Within r²SCAN, AlB2-type yttrium diboride in P6/mmm is found to have a lowest optical phonon frequency at Γ (imaginary shown as negative) of 351.3 cm-1, a phonon-induced electrical resistivity parallel to the basal plane at room temperature of 14.19 uOhm cm, a phonon-limited resistivity along the c axis at room temperature of 15.67 uOhm cm, an electron-phonon mass enhancement parameter λ of 0.414 and an electron mean free path (EMFP) at room temperature of 9.720 nm. When it is measured, the resistivity is 39 μΩ cm (AlB2 type, single crystal, in the basal plane) and the resistivity is 39 μΩ cm (300 K).